Calculated properties

PET-OMat-S (machine-learned potential) predicts that rhombohedral Ba4CaTe5 (R-3m, no. 166) has a volume per atom of 42.0 Å³/atom.

GGA-PBEsol predicts that trigonal CsMgSbCl6 (P312, no. 149) has a volume per atom of 33.3 Å³/atom.

Experiment gives C4H11AuBIN2 (P-1) a volume of 11.97 Å³/atom (120 K, diffraction). r2SCAN+rVV10 predicts that triclinic C4H11AuBIN2 (P-1, no. 2) has a volume per atom of 11.4 Å³/atom.

r²SCAN predicts that rhombohedral Sm3HoO6 (R-3, no. 148) has a volume per atom of 15.9 Å³/atom.

Measurements on unstrained Se (P3221) find a volume of 27.10 Å³/atom (diffraction). PET-MAD-S 1.6+D3(BJ) (machine-learned potential) gives trigonal elemental selenium (P3121, no. 152) (uniaxially strained by +2% along [0001]) a volume per atom of 27.5 Å³/atom.

SevenNet-0 (machine-learned potential) gives Sr2RuBO6 (Fm-3m) (remark: not the ground state) a volume per atom of 10.8 Å³/atom.

In experiments on unstrained BaZnO2 (P3121), the volume is 16.84 Å³/atom (diffraction). r2SCAN+rVV10 gives trigonal BaZnO2 (barium zinc oxide) (P3121, no. 152) (uniaxially strained by -3% along [1-100]) a volume per atom of 16.4 Å³/atom.

In the lab, B3N3H12 (Pbcm) shows a volume of 8.30 Å³/atom (180 K, diffraction). r2SCAN+rVV10 gives cyclotriborazane (B3N3H12) a volume per atom of 7.8 Å³/atom.